Within r2SCAN+D3, barium magnesium fluoride (BaMgF4) in Cmc2_1, No. 36 is found to have a calculated minimum direct band gap of 8.12 eV. Experimentally, BaMgF4 (Cmc21) has an optical gap of 9.5 eV (absorption onset from transmission and excitation spectra).
Within r²SCAN, La2CuTiSe5 in Cmc2_1, No. 36 is found to have a calculated minimum direct band gap of 0.87 eV.
LaMnSiO5 in C2/c, No. 15 was studied in HSE06, where its calculated minimum direct band gap equals 3.88 eV and its calculated energy gap including spin-orbit interaction equals 3.66 eV.
Cs3Er(PO4)2 in P-3m1, No. 164 was studied in HSE06 (remark: 4f levels left out), where its calculated minimum direct band gap equals 6.82 eV.
Within HSE06, Bi2CrO6 in P42/mnm is found to have a calculated minimum direct band gap of 0.30 eV.
Within HSE06, caesium hexachloroosmate(IV) (Cs2OsCl6) in Fm-3m, No. 225 is found to have a calculated minimum direct band gap of 1.63 eV.
RbZnSbBr6 in P312, No. 149 was studied in r2SCAN+rVV10, where its calculated minimum direct band gap equals 3.21 eV and its calculated energy gap including spin-orbit interaction equals 2.90 eV.
Within HSE06, NaAgTcCl6 in P-31c, No. 163 is found to have a calculated minimum direct band gap of 2.83 eV.
Within HSE06, C22H29BO4 in P1, No. 1 is found to have a calculated minimum direct band gap of 4.04 eV and a calculated energy gap including spin-orbit interaction of 4.04 eV.
Within HSE06, Cs4HfTe4 in I-42m, No. 121 is found to have a calculated minimum direct band gap of 3.10 eV, a calculated energy gap including spin-orbit interaction of 2.92 eV and a calculated lowest direct energy gap with spin–orbit effects of 2.92 eV.
RbKTeO4 in Ama2, No. 40 was studied in HSE06, where its calculated minimum direct band gap equals 4.71 eV, its calculated energy gap including spin-orbit interaction equals 4.70 eV and its calculated lowest direct energy gap with spin–orbit effects equals 4.72 eV.
Within GW (G0W0@r2SCAN), SeS in C2 is found to have a calculated minimum direct band gap of 2.78 eV, a Z factor at the valence band edge of 0.74, a CBM quasiparticle weight Z of 0.75, a calculated energy gap including spin-orbit interaction of 2.64 eV and a calculated lowest direct energy gap with spin–orbit effects of 2.73 eV.
Ca2NiVO6 in P21/m was studied in HSE06, where its calculated minimum direct band gap equals 0.64 eV.
GdOAt in P4/nmm, No. 129 was studied in r2SCAN+rVV10, where its calculated minimum direct band gap equals 3.05 eV and its calculated energy gap including spin-orbit interaction equals 2.15 eV.
Within HSE06, CsPbMn2Cl8 in P-3, No. 147 is found to have a calculated minimum direct band gap of 0.75 eV and a calculated energy gap including spin-orbit interaction of 0.68 eV.
NaLi2SF in P6_3/mmc, No. 194 was studied in HSE06, where its calculated minimum direct band gap equals 4.47 eV.
Within HSE06, Mg2ZnTe3 in Cc, No. 9 is found to have a calculated minimum direct band gap of 2.93 eV, a calculated energy gap including spin-orbit interaction of 2.64 eV and a calculated lowest direct energy gap with spin–orbit effects of 2.64 eV.
Within HSE06, Li2AgSiO4 in C2/c, No. 15 is found to have a calculated minimum direct band gap of 2.10 eV.
Within HSE06, KTlHg2F8 in P2/m, No. 10 is found to have a calculated minimum direct band gap of 3.62 eV, a calculated energy gap including spin-orbit interaction of 3.24 eV and a calculated lowest direct energy gap with spin–orbit effects of 3.53 eV.
EuB2O4Cl in P-1 was studied in r²SCAN, where its calculated minimum direct band gap equals 0.19 eV.
Rb2Cd2PuTe4 in C2/m, No. 12 was studied in HSE06, where its calculated minimum direct band gap equals 0.46 eV.
Rb2LiCaCl5 in Cmc2_1, No. 36 was studied in HSE06, where its calculated minimum direct band gap equals 6.56 eV and its calculated energy gap including spin-orbit interaction equals 6.54 eV.
Ba3Lu2IrO9 in P-3m1, No. 164 was studied in HSE06, where its calculated minimum direct band gap equals 1.83 eV.
CsSn2(AsO4)3 in R-3c, No. 167 was studied in HSE06, where its calculated minimum direct band gap equals 4.25 eV.
CdBe3Se4 in I-42m, No. 121 was studied in HSE06, where its calculated minimum direct band gap equals 3.54 eV.
defect chalcopyrite cadmium thiogallate in I-4, No. 82 (based on the r2SCAN crystal structure) was studied in HSE06, where its calculated minimum direct band gap equals 3.30 eV. Experimentally, CdGa2S4 (I-4) has a smallest direct gap of 3.25 eV (thiogallate, 300 K, forbidden transition, optical).
Within HSE06, Sr5CaO6 in C2/m, No. 12 is found to have a calculated minimum direct band gap of 4.95 eV.
C23H14Br2O in P-1, No. 2 was studied in HSE06, where its calculated minimum direct band gap equals 3.29 eV and its calculated energy gap including spin-orbit interaction equals 3.29 eV.
HgCd2O3 in R-3m, No. 166 was studied in HSE06, where its calculated minimum direct band gap equals 1.54 eV, its calculated energy gap including spin-orbit interaction equals 1.38 eV, its ρ equals 8.62 g/cm³ and its energy above the convex hull of competing phases equals 11 meV/atom.
Sm3Au3Bi4 in I-43d, No. 220 was studied in HSE06 (remark: 4f levels left out), where its calculated minimum direct band gap equals 0.85 eV.
C10H10O2S2 in P2_1, No. 4 was studied in HSE06, where its calculated minimum direct band gap equals 4.39 eV and its calculated energy gap including spin-orbit interaction equals 4.24 eV.
Within HSE06, FeH3C4PO4 in Cc, No. 9 is found to have a calculated minimum direct band gap of 4.86 eV and a calculated energy gap including spin-orbit interaction of 4.81 eV.